Task: estimate the hybrid DFT (HSE06) result for Ca2 O6 Ta1 Y1 [Pc].
Answer: computed min. direct gap 6.20 eV, computed SOC-corrected band gap 6.08 eV and computed lowest direct energy gap with spin–orbit effects 6.15 eV

Task: estimate the hybrid DFT (HSE06) result for Sc3InO6 [Pcca].
Answer: computed min. direct gap 4.92 eV, ρ 4.72 g/cm3 and energy above the convex hull of competing phases 15 meV per atom

Q: What does hybrid DFT (HSE06) give for Mn1 Po1 [P4/nmm]?
A: The computed min. direct gap is 2.00 eV.

Q: What does r2SCAN+U give for Cu3 O4 Ti1 [P2_1/c]?
A: The computed min. direct gap is 0.88 eV.

Q: What does hybrid DFT (HSE06) give for CoF3 [C222]?
A: The computed min. direct gap is 3.89 eV.

Q: What does hybrid DFT (HSE06) give for C5H5ClCuN2O3 [C2/c]?
A: The computed min. direct gap is 3.42 eV.

Task: estimate the DFT (r2SCAN) result for F14 K4 Sb2 Sn1 [P-1].
Answer: computed min. direct gap 4.82 eV and computed SOC-corrected band gap 4.81 eV

Task: estimate the r2SCAN+rVV10 result for Se5 Sn3 [P2_1/m].
Answer: computed min. direct gap 0.22 eV

Q: What does hybrid DFT (HSE06) give for LaPdBi [F-43m]?
A: The computed min. direct gap is 0.96 eV, the computed SOC-corrected band gap is 0.24 eV and the computed lowest direct energy gap with spin–orbit effects is 0.76 eV.
Experiment gives LaPdBi (F-43m) a band gap of 0.05 eV (polycrystal, Arrhenius slope of high-temperature resistivity).

Q: What does hybrid DFT (HSE06) give for Ag2 Ba2 F2 Se1 Te1 [P4mm]?
A: The computed min. direct gap is 2.23 eV, the computed SOC-corrected band gap is 2.04 eV and the computed lowest direct energy gap with spin–orbit effects is 2.04 eV.

Q: What does hybrid DFT (HSE06) give for Tl2CeNdS4 [P2/m] (remark: 4f levels left out)?
A: The computed min. direct gap is 2.46 eV.

Task: estimate the GW (G₀W₀@r2SCAN) result for Sr(PF6)F [P-1].
Answer: computed min. direct gap 11.96 eV, spectral weight of the quasiparticle peak at the VBM 0.82, quasiparticle weight at the conduction band minimum 0.90, computed SOC-corrected band gap 11.96 eV and computed lowest direct energy gap with spin–orbit effects 11.96 eV

Task: estimate the hybrid DFT (HSE06) result for Ba1 Eu2 Ni1 O5 [Immm].
Answer: computed min. direct gap 1.47 eV

Task: estimate the hybrid DFT (HSE06) result for Sr5GeBi2 [Pnma].
Answer: computed min. direct gap 0.58 eV, computed SOC-corrected band gap 0.36 eV and computed lowest direct energy gap with spin–orbit effects 0.36 eV

Q: What does hybrid DFT (HSE06) give for Br4 Na1 Nb1 O1 [C2]?
A: The computed min. direct gap is 2.63 eV and the computed SOC-corrected band gap is 2.54 eV.

Q: What does hybrid DFT (HSE06) give for Ag1 Al2 Cu1 Se4 [I-42m]?
A: The computed min. direct gap is 1.76 eV, the ρ is 4.83 g/cm3 and the energy above the convex hull of competing phases is 34 meV per atom.

Task: estimate the DFT (r2SCAN) result for Co1 N5 Ti2 W1 [P-1].
Answer: computed min. direct gap 0.31 eV

Q: What does hybrid DFT (HSE06) give for Au1 P1 Sr2 [Fm-3m]?
A: The computed min. direct gap is 1.33 eV, the computed SOC-corrected band gap is 0.84 eV and the computed lowest direct energy gap with spin–orbit effects is 0.96 eV.

Q: What does hybrid DFT (HSE06) give for Cl2 Ge1 La2 [R-3m]?
A: The computed min. direct gap is 0.89 eV.

Task: estimate the hybrid DFT (HSE06) result for Al1 Be1 P1 Te1 [R3m].
Answer: computed min. direct gap 2.76 eV and ρ 3.78 g/cm3

Task: estimate the hybrid DFT (HSE06) result for O7 Ra1 Si2 Zn2 [Cmcm].
Answer: computed min. direct gap 5.21 eV, computed SOC-corrected band gap 4.99 eV and computed lowest direct energy gap with spin–orbit effects 5.21 eV

Q: What does hybrid DFT (HSE06) give for Ba3 Hf2 O5 S2 [I4/mmm]?
A: The computed min. direct gap is 3.77 eV, the computed SOC-corrected band gap is 3.62 eV and the computed lowest direct energy gap with spin–orbit effects is 3.62 eV.

Q: What does hybrid DFT (HSE06) give for Cs2S5 (dicesium pentasulfide) [P2_12_12_1]?
A: The computed min. direct gap is 2.71 eV and the computed SOC-corrected band gap is 2.70 eV.

Q: What does hybrid DFT (HSE06) give for C10H4F4O2 [P-1]?
A: The computed min. direct gap is 5.11 eV and the computed SOC-corrected band gap is 5.11 eV.

Task: estimate the hybrid DFT (HSE06) result for Fe1 In1 Mg1 O4 [Imma].
Answer: computed min. direct gap 4.19 eV

Task: estimate the hybrid DFT (HSE06) result for F2 O12 Sr3 Ta4 [R-3m].
Answer: computed min. direct gap 5.25 eV, computed SOC-corrected band gap 4.88 eV and computed lowest direct energy gap with spin–orbit effects 5.10 eV

Task: estimate the GW (G₀W₀@r2SCAN) result for Mg3 N4 W1 [Pmn2_1].
Answer: computed min. direct gap 5.46 eV, spectral weight of the quasiparticle peak at the VBM 0.77, quasiparticle weight at the conduction band minimum 0.82, computed SOC-corrected band gap 5.18 eV and computed lowest direct energy gap with spin–orbit effects 5.39 eV

Task: estimate the r2SCANh result for Sr4Ag6MgHg(AsO4)6 [P-1].
Answer: computed min. direct gap 2.42 eV, computed SOC-corrected band gap 2.40 eV, ρ 5.72 g/cm3 and energy above the convex hull of competing phases 33 meV per atom

Task: estimate the DFT (r2SCAN) result for Am3 Ga1 O6 [Cmc2_1].
Answer: computed min. direct gap 0.35 eV and computed SOC-corrected band gap 0.07 eV

Q: What does r2SCAN+rVV10 give for ordered PbBr1.5Cl0.5 [P3m1]?
A: The computed min. direct gap is 2.92 eV and the computed SOC-corrected band gap is 2.35 eV.

Q: What does hybrid DFT (HSE06) give for La1 O6 Y3 [Ia-3]?
A: The computed min. direct gap is 5.53 eV and the computed SOC-corrected band gap is 5.44 eV.

Q: What does r2SCAN+rVV10 give for Bi2 Ca1 F12 [P-1]?
A: The computed min. direct gap is 3.52 eV and the computed SOC-corrected band gap is 3.56 eV.